Simulation summary

formula  symmetry  case  experiment  method  remark  result
half-Heusler DyNiSb  -  -  -  r2SCAN with spin–orbit coupling  The undoped crystal's own electrons and holes change the coefficient by 10 μV/K or more up to 10¹⁹ per cm³ at 600 K and up to 10²⁰ at 900 K, and the second set's often at heavier doping and lower temperature too. Those values hang on the gap, and on giving electrons and holes the same relaxation time. In the DFT code and without spin-orbit coupling, HSE06 gives these bands a gap of 0.45 eV  intrinsic S at room temperature 143 μV K⁻¹; intrinsic S at 600 K 60 μV K⁻¹; intrinsic S at 900 K 25 μV K⁻¹
orthorhombic Cu2SnTe3 (010) on top of stannite Cu2CdGeTe4 (103), lattice match 2  -  -  -  r2SCAN+rVV10  this method failed a lab check: work of separation  ideal work of separation (W_sep) 0.392 J m⁻²
In4AsP3  Amm2  As vacancy  -  r2SCAN+rVV10 with HSE06 band edges  further charges may be stable  (+/−) thermodynamic transition level above the valence band edge 0.77 eV; (+/−) thermodynamic transition level below the conduction band edge 0.33 eV
ordered Zn0.5Hg0.5Se0.5S0.25Te0.25  Pm, monoclinic  -  -  PET-OMat-S (machine-learned potential)  -  V/N 27.5 A^3/atom
Mg3NbPt12  P4/mmm, tetragonal  -  -  r2SCAN  -  mean Bader atomic volume of magnesium 4.9 Å^3; mean Bader atomic volume of niobium 11.3 Å^3; mean Bader atomic volume of platinum 18.2 Å^3
YCoB4  Pbam, orthorhombic  -  -  r2SCAN  -  volume scaling exponent of the magnetic moment 4.03; bulk modulus of elasticity 197 GPa
In0.8125Ga0.1875As/In0.8125Ga0.1875As0.625P0.375 on GaAs0.125Sb0.875(001)  -  -  -  HSE06 with spin–orbit coupling  -  conduction-band edge of the second layer above that of the first layer 0.175 eV; valence-band edge of the first layer above that of the second layer 0.0741 eV; calculated energy gap of the first layer 0.321 eV; calculated energy gap of the second layer 0.570 eV
beta-MnS  F-43m  -  volume = 21.95 Å³/atom (diffraction)  r2SCAN+rVV10  -  V/N 21.0 A^3/atom
LaGaZrO5  C2/c, monoclinic  -  -  r2SCAN  -  ΔHf -3.23 eV per atom
AgRh2Si  P4/mmm, tetragonal  -  -  MACE-MPA-0 (machine-learned potential)  -  lowest Γ-point phonon frequency excluding acoustic modes (imaginary reported as negative) 84.75 cm^-1
stannite Cu2BeSnS4  -  Sn vacancy, at the allowed chemical potentials that minimize its formation energy  -  r2SCAN with HSE06 band edges  further charges may be stable  ΔEf(q = +2) with the Fermi energy at the VBM 3.17 eV; ΔEf(q = +1) with the Fermi energy at the VBM 3.11 eV; ΔEf(q = -1) with the Fermi energy at the VBM 4.33 eV; ΔEf(q = -2) with the Fermi energy at the VBM 4.70 eV; ΔEf(q = -3) with the Fermi energy at the VBM 6.18 eV
FrK2VO4  I-42m, tetragonal  -  -  r2SCAN+U  -  average QTAIM charge of Fr 0.88 e; average QTAIM charge of K 0.85 e; average QTAIM charge of V 2.24 e; average QTAIM charge of O -1.20 e
Li2CdGeS4  Pmn21  -  -  r2SCAN  -  cV(298 K) 0.532 J g⁻¹ K⁻¹
Y8ON  C2, monoclinic  -1.5% biaxial strain parallel to (010)  -  PET-OMat-S (machine-learned potential)  -  V/N 28.6 A^3/atom
La5NiRe3O16  P-1, triclinic  -  -  r2SCAN+U  -  bulk modulus 154 GPa
RaMnS2  Cmcm, orthorhombic  -  -  r2SCAN+rVV10  -  V/N 26.2 A^3/atom
copper(II) chromate  C2/c, monoclinic  -  -  HSE06  -  high-frequency relative permittivity 3.87; optical index n 1.97; birefringence 0.309; normal-incidence reflectance below the band gap 0.106; αe 10.2 Å³ per formula unit
Ag4Mo5O17  P-1, triclinic  -  -  r2SCAN  -  E above hull 0.0 meV/atom; cohesive energy 5.06 eV per atom; mass per unit volume 5.45 g/cm³
Ag3Zn4F12  Im-3, cubic  -  -  r2SCAN  -  principal component of the electric field gradient at the silver site -1.21 ×10²¹ V/m²; ηQ(Ag) 0.20; principal component of the electric field gradient at the zinc site 0.78 ×10²¹ V/m²; ηQ(Zn) 0.00; Zn quadrupolar coupling constant CQ (absolute value) 2.30 MHz; highest pure quadrupole resonance frequency of zinc 0.690 MHz
KTP-type rubidium titanyl arsenate  -  -  -  r2SCAN  -  hole effective mass along the c axis 3.4 mₑ; hole effective mass along a 7.3 mₑ; hole effective mass along the b axis 9.3 mₑ
RbYCuCl5  C2/c  -  -  r2SCAN+rVV10  -  E above hull 55 meV/atom; cohesive energy 4.06 eV per atom; mass per unit volume 3.05 g/cm³
GaGeSb  P-3m1, trigonal  T = 600 K  -  r2SCAN+rVV10  -  median phonon MFP for thermal transport 95 nm; median phonon group velocity (heat-carrying modes) 2.4 km/s; median relaxation time of heat-carrying phonons 38 ps
Hf2Co3Ru  R-3m  -  -  r2SCAN  -  magnetization 0.56 T; spin polarisation at the Fermi level -33 %
ordered AlP0.5Sb0.5  Pmc2_1, orthorhombic  under 2 GPa pressure  -  r2SCAN  -  lowest Γ-point phonon frequency excluding acoustic modes (imaginary reported as negative) 55.93 cm^-1; directionally averaged lattice thermal conductivity κL at room temperature 33.74 W/mK; κl,avg (300 K, no isotope scattering) 34.27 W/mK